Calculated properties

cubic Ge3Cl8 (space group F-43c, cubic), P = 4 GPa; r2SCAN+D3(BJ); lattice constant a 16.20 Å; density 3.134 g/cm³; mean distance to the nearest neighbour 2.120 Å; shortest distance from Ge to its first shell of neighbours 2.092 Å; longest distance from Ge to its first shell of neighbours 2.376 Å; change in volume -18.92 %
HfSn2GeO8 (space group Imm2); r2SCAN meta-GGA; lattice constant a 6.633 Å; lattice constant b 6.664 Å; lattice constant c 6.256 Å; density 7.406 g/cm³; mean distance to the nearest neighbour 1.964 Å
rhombohedral TeO3 (space group R-3c, rhombohedral), Rh replacing Te (Rh_Te), 1 in every 8 substituted; r2SCAN meta-GGA; lattice constant a 4.925 Å; lattice constant c 13.08 Å; mean distance from the doped site to its 6 nearest neighbours 1.922 Å; change in volume per atom -0.771 %
RhAl (space group P213); r2SCAN meta-GGA; lattice constant a 4.789 Å; density 7.855 g/cm³; mean distance to the nearest neighbour 2.506 Å; mean distance from Al to its 13 nearest neighbours 2.749 Å; vs lab value: RhAl (Pm-3m): density = 8.1 g/cm³ (X-ray)
Ba2Cu2HfS5 (space group C2/m); r2SCAN meta-GGA; lattice constant a 13.67 Å; lattice constant b 3.940 Å; lattice constant c 9.187 Å; density 5.534 g/cm³; mean distance to the nearest neighbour 2.483 Å; β of the conventional cell 116.1 °
monoclinic Sn2Si2Ge3 (space group Cm, monoclinic); DFT (PBEsol); lattice constant a 7.177 Å; lattice constant b 4.143 Å; lattice constant c 23.81 Å
YbCu4Cd (space group F-43m); r2SCAN meta-GGA; lattice constant a 7.131 Å; vs lab value: a = 7.131 Å (diffraction)
GdPd (space group Cmcm); BLYP; lattice constant a 3.897 Å; lattice constant b 10.975 Å; lattice constant c 4.580 Å; vs lab value: a = 3.736, b = 10.55, c = 4.548 Å (diffraction, on the paper's own axes)
La2AsSb (space group P4/mmm); r2SCAN meta-GGA; lattice constant a 4.517 Å; lattice constant c 6.393 Å; density 6.041 g/cm³; mean distance to the nearest neighbour 3.194 Å; mean distance from Sb to its 6 nearest neighbours 3.195 Å
orthorhombic ordered TlI0.5Cl0.5 (space group Amm2, orthorhombic), +1% (001) biaxial strain; rVV10; lattice constant a 5.091 Å; lattice constant b 4.585 Å; lattice constant c 12.46 Å; density 6.524 g/cm³; mean distance to the nearest neighbour 3.154 Å; shortest distance from Tl to its first shell of neighbours 2.993 Å
monoclinic C2H9N4O4As (space group Cc, monoclinic), P = 0.5 GPa; r2SCAN+D3(BJ); lattice constant a 6.616 Å; density 2.151 g/cm³; mean distance to the nearest neighbour 1.161 Å; shortest distance from N to its first shell of neighbours 1.012 Å; longest distance from N to its first shell of neighbours 1.037 Å
trigonal Pt9NiMn2 (space group P-3m1, trigonal), +2.4% (0001) biaxial strain; DFT (PBEsol); lattice constant a 5.584 Å; lattice constant c 6.561 Å; density 18.04 g/cm³; mean distance to the nearest neighbour 2.706 Å; shortest distance from Ni to its first shell of neighbours 2.705 Å; longest distance from Ni to its first shell of neighbours 2.792 Å
orthorhombic AlNi4Y2Si3 (space group C222, orthorhombic), Bi replacing Si (Bi_Si) (4-fold site), 1 in every 9 substituted; r2SCAN meta-GGA; lattice constant a 5.635 Å; lattice constant b 5.653 Å; lattice constant c 9.711 Å; mean distance from the doped site to its 4 nearest neighbours 2.571 Å; change in volume per atom 3.234 %
orthorhombic PbCu2Te3 (space group Imm2, orthorhombic); r2SCAN meta-GGA; lattice constant a 4.358 Å; lattice constant b 13.28 Å; lattice constant c 6.177 Å; density 6.663 g/cm³; mean distance to the nearest neighbour 2.628 Å
trigonal RuCs2F6 (space group P-3m1, trigonal); DFT (PBEsol); lattice constant a 6.169 Å; density 4.816 g/cm³; mean distance to the nearest neighbour 2.192 Å; vs lab value: a = 6.23, c = 5 Å (hexagonal, X-ray powder diffraction)
Sc3RhZn2 (space group P4/mmm); r2SCAN meta-GGA; lattice constant a 3.279 Å; lattice constant c 9.949 Å; density 5.722 g/cm³; mean distance to the nearest neighbour 2.831 Å; mean distance from Sc to its 8 nearest neighbours 2.851 Å
SnSi2 (space group I-4m2), +2% biaxial strain in the (001) plane; r2SCAN meta-GGA; lattice constant a 4.190 Å; lattice constant c 17.23 Å; density 3.841 g/cm³; mean distance to the nearest neighbour 2.515 Å; shortest distance from Si to its first shell of neighbours 2.443 Å; longest distance from Si to its first shell of neighbours 2.595 Å
Zr3NbO (space group R-3m), F substituting for O, 1 in 7; r2SCAN meta-GGA; lattice constant a 6.357 Å; lattice constant c 7.790 Å; mean distance from the doped site to its 6 nearest neighbours 2.309 Å; change in volume per atom 0.625 %
CrB-type CaSi (space group Cmcm, orthorhombic), uniaxial strain ∥ [100]: -1%; r2SCAN meta-GGA; lattice constant a 4.500 Å; lattice constant b 10.72 Å; lattice constant c 3.911 Å; density 2.401 g/cm³; mean distance to the nearest neighbour 2.759 Å; shortest distance from Si to its first shell of neighbours 2.443 Å; vs lab value: CaSi (Cmcm): a = 4.59, b = 10.795, c = 3.91 Å (diffraction, on the paper's own axes); unstrained CaSi (Cmcm): density = 2.39 g/cm³
cubic AlN (space group F-43m, cubic), P = 3 GPa; HSE06 hybrid DFT; lattice constant a 4.345 Å; density 3.320 g/cm³; mean distance to the nearest neighbour 1.881 Å; shortest distance from Al to its first shell of neighbours 1.881 Å; longest distance from Al to its first shell of neighbours 1.881 Å; change in volume -1.359 %; vs lab value: AlN (P63mc) at ambient pressure: density = 3.28 g/cm³ (substrate ceramic); AlN (zincblende, F-43m) at ambient pressure: a = 4.373 Å
ZrSn3Se8 (space group P2/m); HSE06+D3; lattice constant a 6.383 Å; lattice constant b 7.627 Å; lattice constant c 6.606 Å; density 5.572 g/cm³; mean distance to the nearest neighbour 2.693 Å; β of the conventional cell 90.30 °
hexagonal ZnSc3N2 (space group P63/mmc, hexagonal), Cd replacing Zn (Cd_Zn), 1 in every 8 substituted; r2SCAN meta-GGA; lattice constant a 3.195 Å; lattice constant c 19.55 Å; mean distance from the doped site to its 12 nearest neighbours 3.119 Å; change in volume per atom 0.723 %
delta-NaAsSe2; r2SCAN+D3; lattice constant a 5.800 Å; lattice constant b 23.989 Å; lattice constant c 11.788 Å; vs lab value: a = 5.83, b = 24.27, c = 11.82 Å (diffraction, on the paper's own axes)
GaAl3N3As (space group P3m1), -1.6% biaxial strain in the (0001) plane; r2SCAN meta-GGA; lattice constant a 3.258 Å; lattice constant c 11.22 Å; density 4.309 g/cm³; mean distance to the nearest neighbour 1.968 Å; shortest distance from N to its first shell of neighbours 1.890 Å; longest distance from N to its first shell of neighbours 1.979 Å
rhombohedral RbClO3 (space group R3m, rhombohedral); vdW-DF3-opt2; lattice constant a 6.023 Å; lattice constant c 8.027 Å; vs lab value: a = 6.089, c = 8.174 Å
rhombohedral Ga3Zn3Cd2 (space group R32, rhombohedral), +2% (0001) biaxial strain; r2SCAN meta-GGA; lattice constant a 7.372 Å; lattice constant c 9.148 Å; density 7.290 g/cm³; mean distance to the nearest neighbour 2.687 Å; shortest distance from Ga to its first shell of neighbours 2.619 Å; longest distance from Ga to its first shell of neighbours 3.239 Å
BaIn2As2 (space group P2/m), Se substituting for As (site 2 of 4), 6.25% Se; r2SCAN meta-GGA; lattice constant a 10.35 Å; lattice constant b 4.381 Å; lattice constant c 13.43 Å; mean distance from the doped site to its 3 nearest neighbours 2.836 Å; change in volume per atom 0.781 %
beta-MoGe2 (space group I4/mmm); r2SCAN meta-GGA; lattice constant a 3.319 Å; lattice constant c 8.190 Å; density 8.877 g/cm³; mean distance to the nearest neighbour 2.663 Å; shortest distance from Ge to its first shell of neighbours 2.648 Å; longest distance from Ge to its first shell of neighbours 2.771 Å; vs lab value: a = 3.313, c = 8.195 Å (β, X-ray diffraction), density = 8.91 g/cm³ (β, MoSi2 type, calculated from X-ray cell)
tetragonal Zn2CuPd3 (space group P4/mmm, tetragonal); r2SCAN meta-GGA; lattice constant a 3.037 Å; lattice constant c 8.874 Å; density 10.42 g/cm³; mean distance to the nearest neighbour 2.598 Å; mean distance from Cu to its 14 nearest neighbours 2.770 Å
SrGa4O7 (space group C2/c), +0.8% uniaxial strain along [001]; HSE06 hybrid DFT; lattice constant a 13.49 Å; lattice constant b 9.219 Å; lattice constant c 5.765 Å; density 4.612 g/cm³; mean distance to the nearest neighbour 1.881 Å; shortest distance from O to its first shell of neighbours 1.800 Å; vs lab value: SrGa4O7 (C2/c): a = 13.462, b = 9.22, c = 5.708 Å (powder XRD, on the paper's own axes)
Ti3VSi2Ge2 (space group Pmmm); r2SCAN meta-GGA; lattice constant a 3.580 Å; lattice constant b 4.431 Å; lattice constant c 7.465 Å
orthorhombic ordered Mg0.6Zn0.4O (space group Immm, orthorhombic); r2SCAN meta-GGA; lattice constant a 2.995 Å; lattice constant b 4.225 Å; lattice constant c 14.95 Å; density 4.980 g/cm³; mean distance to the nearest neighbour 2.098 Å